Experimental results

Task: give the experimental result for EuTiAgO4 (Pbcm, 28 atoms per cell, diffraction).
Answer: unit cell volume 357.9 Å³

Task: give the experimental result for NaMgH3 (Pnma, Z = 4, diffraction).
Answer: unit cell volume 227.7 Å³

Q: What unit cell volume has been measured for Mo5Si3 (tetragonal D8m (W5Si3 type), I4/mcm, Z = 4, 300 K, powder XRD refinement)?
A: 456.4 Å³.

Q: What unit cell volume has been measured for CrB2 (P6/mmm, 3 atoms per cell)?
A: 23.51 Å³.

Task: give the experimental result for RbCeS2 (R-3m, hexagonal axes, 12 atoms per cell, Guinier powder diffraction).
Answer: unit cell volume 356 Å³

Q: What unit cell volume has been measured for Tb (hexagonal, P63/mmc, 2 atoms per cell)?
A: 64.09 Å³.

Q: What unit cell volume has been measured for LiZn (Fd-3m, Z = 8)?
A: 239.4 Å³.

Q: What unit cell volume has been measured for AsPbF7 (P-1, 18 atoms per cell, diffraction)?
A: 237 Å³.

Q: What unit cell volume has been measured for YB6 (CaB6 type, Pm-3m, Z = 1, single crystal, X-ray diffraction)?
A: 69.02 Å³.

Q: What unit cell volume has been measured for UOs2 (MgCu2 type (C15), Fd-3m, Z = 8, 297 K, X-ray powder diffraction)?
A: 424 Å³.

Q: What unit cell volume has been measured for YCuO2 (R-3m, hexagonal axes, 12 atoms per cell, powder)?
A: 184.9 Å³.

Task: give the experimental result for CdLu2Se4 (spinel, Fd-3m, 56 atoms per cell).
Answer: unit cell volume 1521 Å³